We ran PBE0 on K8Li8Pb7VF48 [P312] and found that its calculated electronic band gap is 4.2 eV.
We ran r2SCAN+rVV10+SOC on Mg2Zn3S4Te [R3m] ((0001) in-plane biaxial strain of -1.5%) and found that its calculated electronic band gap is 0.3 eV.
When KTcF6 [Fm-3m] is calculated with DFT-HSE06, the calculated electronic band gap is 2.1 eV.
We ran DFT-r2SCAN on HfTi2GeO8 [Cmm2] and found that its calculated electronic band gap is 2.1 eV.
When Sc2BiP [P63/mmc] is calculated with DFT-HSE06, the calculated electronic band gap is 0.0 eV.
When K2MnF6 [P63mc] is calculated with DFT-HSE06, the calculated electronic band gap is 5.7 eV.
When MgMo3S4 [P-1] is calculated with DFT-HSE06, the calculated electronic band gap is 1.9 eV.
When BaSn2 [Fd-3m] is calculated with DFT-HSE06, the calculated electronic band gap is 0.0 eV.
When SnNb2O6 [R3] is calculated with DFT-HSE06, the calculated electronic band gap is 3.6 eV. When SnNb2O6 (C2/c) is measured, the band gap is 2.3 eV.
We ran DFT-HSE06 on Na2AuP [Cmcm] and found that its calculated electronic band gap is 0.8 eV.
We ran DFT-HSE06 on scheelite-type HfSiO4 [I41/a] and found that its calculated electronic band gap is 6.7 eV. Experiment gives HfSiO4 (amorphous) a band gap of 6.0 eV.
We ran DFT-HSE06 on Ir2SiS3 [P21] and found that its calculated electronic band gap is 0.4 eV.
When BaB6 [Pm-3m] is calculated with optB88-vdW, the calculated electronic band gap is 0.0 eV.
When La12InSn3 [P4/mmm] is calculated with DFT-r2SCAN, the calculated electronic band gap is 0.0 eV.
When BiMgO2F [P21/m] is calculated with DFT-HSE06, the calculated electronic band gap is 4.9 eV.
We ran DFT (LDA) on MnCo2Sn [Fm-3m] ((111) in-plane biaxial strain of +1.5%) and found that its calculated electronic band gap is 0.0 eV.
We ran DFT-r2SCAN on Cs2NiBr5 [P4/mmm] and found that its calculated electronic band gap is 0.6 eV.
When LaIrGa2Al4 [P4/mmm] is calculated with DFT-r2SCAN, the calculated electronic band gap is 0.0 eV.
When ferroelectric LiTaO3 [R3c] is calculated with DFT-HSE06, the calculated electronic band gap is 5.4 eV. As measured, it has an optical gap of 4.64 eV (single crystal, optical absorption).
When Ag2HgGeS4 [I-42m] is calculated with DFT-HSE06, the calculated electronic band gap is 1.3 eV.
When Ag2In2Te3Se [C2] is calculated with DFT-r2SCAN, the calculated electronic band gap is 0.5 eV.
When Na2InCl5 [Cmcm] is calculated with DFT-HSE06, the calculated electronic band gap is 4.2 eV.
We ran DFT-HSE06 on AgTlSe [Pnma] ((010) in-plane biaxial strain of -0.8%) and found that its calculated electronic band gap is 1.1 eV.
When Sr3LuBi3 [P213] is calculated with DFT-HSE06, the calculated electronic band gap is 1.0 eV.